Simulation summary

D019 Ir3W in P63/mmc
functional: r²SCAN
bulk modulus B_0: 382 GPa

CdMg5O6 in P4/mmm
functional: PBEsol
lowest optical-branch frequency at the BZ center (negative for an imaginary mode): 92.70 cm^-1

GaTe on ZrSe3
functional: HSE06 with r2SCAN's spin-orbit shift
calculated band gap E_g of ZrSe3: 1.222 eV
calculated band gap E_g of GaTe: 2.105 eV

RbPt2S3 in R-3m, S vacancy, in the growth that favours it most
functional: r2SCAN with HSE06 band edges
defect formation energy with E_F halfway between the VBM and CBM: 1.71 eV

PtN2 in Pa-3
functional: HSE06 with spin-orbit coupling where it matters, averaged at 300 K, over all directions
average effective mass of holes with the HSE06 hybrid functional: 0.39 mₑ

glassy Si–Y–La–O (18.2 at.% Si, 10.5 at.% Y, 7.6 at.% La and 63.6 at.% O)
functional: r2SCAN+rVV10
remark: a learned potential made the glass
Cahill-Pohl lower limit to the thermal conductivity at 300 K: 0.95 W/m·K
Cahill minimum lattice thermal conductivity κ_min at high temperature: 1.1 W/m·K
longitudinal sound velocity: 5.34 km s⁻¹
transverse sound velocity: 2.83 km s⁻¹

Br4HMn in P-1
functional: HSE06
calculated lowest direct bandgap: 1.57 eV

paraelectric LiNbO3
functional: r²SCAN
E_above_hull: 32 meV/atom
energy of cohesion: 6.07 eV atom⁻¹
density: 4.62 g cm⁻³
lab value: LiNbO3 (R3c): density 4.64 g/cm³ (298 K)

ordered Mg0.25Zn0.75Te in I-42m
functional: r2SCAN+rVV10
average on-site force constant of Mg: 88 N/m
average on-site force constant of Zn: 84 N/m
average on-site force constant of Te: 117 N/m

trigonal Ta2C(0001)/trigonal MgO2H2(0001) interface
functional: r2SCAN+rVV10
remark: this method failed a lab check: work of separation
W_sep: 0.790 J m⁻²

AlCs2H6Na in Fm-3m
functional: r²SCAN
shortest Al–H bond length: 1.79 Å
shortest Na–H bond length: 2.51 Å
shortest Cs–H bond length: 3.06 Å

La2ZnN2 in I4/mmm
functional: r²SCAN
modulus of the zinc nuclear quadrupole coupling e²Qq/h: 26.5 MHz
maximum zinc nuclear quadrupole resonance (NQR) frequency: 7.94 MHz
principal EFG component V_zz at the N site: 4.32 ×10²¹ V/m²
η_Q(N): 0.00
modulus of the nitrogen nuclear quadrupole coupling e²Qq/h: 2.14 MHz
maximum nitrogen nuclear quadrupole resonance (NQR) frequency: 1.60 MHz

Ca2InMgO in P4/mmm
functional: SevenNet-0 (machine-learned potential)
remark: doubtful: it relaxed to a cell whose proportions differ from the given one's by over 8%
G_H: 32.74 GPa
modulus of elasticity (Hill average): 83.41 GPa
max. Γ phonon freq. (computed cell): 252.7 cm^-1
energy of mixing ΔE_mix (reference states: Ca3InO and Mg3InO, both in space group Pm-3m): -5.880 meV/atom
Hill-averaged Poisson ratio: 0.274
polycrystalline longitudinal elastic wave velocity v_l: 5.315 km s⁻¹

Hf2IrMo in P4/mmm
functional: r²SCAN
width of the hyperbolic frequency range: 0.00 eV
average interband ε₂ between 800 and 2500 nm: 45

moncheite (PtTe2)
functional: r²SCAN
cell volume per atom: 25.9 A^3/atom
lab value: volume 24.43 Å³/atom (diffraction)

Cd3Pb2S4Se in R3m
functional: PET-MAD-S 1.6 (machine-learned potential)
cell volume per atom: 29.6 A^3/atom

O6PtSr2Ti in P21/c, at 600 K
functional: r²SCAN
3rd-order/2nd-order force ratio in percent for thermal displacements with classical statistics: 21
% of heat-carrying phonon scattering from 4ph processes: 20
coherence contribution to lattice thermal conductivity in percent: 37

cubic HfW2(111)/MAX-phase Ti2AlN(0001) interface
functional: r2SCAN+rVV10
W_sep: 6.33 J m⁻²
minimum distance across the interface d_min: 2.79 Å
work function difference (HfW2 minus Ti2AlN): 0.45 eV

Bi2GeS4 in R-3m, at 1.5 GPa
functional: r2SCAN+rVV10
remark: without LO-TO splitting
highest-frequency Γ mode without LO–TO splitting: 284 cm^-1

BaAg in Pm-3m
functional: r²SCAN
density of states at the Fermi level: 0.94 per eV per atom

B2CPt2Th in I4/mmm
functional: PBEsol
cell volume per atom: 13.1 A^3/atom

Ge10Sc11 in I4/mmm, at 600 K
functional: r²SCAN
median phonon mean free path for heat conduction: 15 nm
median group velocity of heat-carrying phonons: 3.0 km s⁻¹
median τ of heat-carrying phonons: 4.2 ps

CeMgRhRu in Pmmm, 99Ru nuclear gamma resonance (NGR) spectrum
functional: r²SCAN
δ(Ru) relative to metallic Ru: -0.34 mm/s
nuclear quadrupole coupling constant of ruthenium: -0.89 mm/s
principal EFG component V_zz at the Ru site: -11.5 ×10²¹ V/m²
η_Q(Ru): 0.47

Al2Np2O5 in P4/mmm
functional: r2SCAN+U
magnitude of the Np spin magnetic moment with spin-orbit coupling: 3.51 μ_B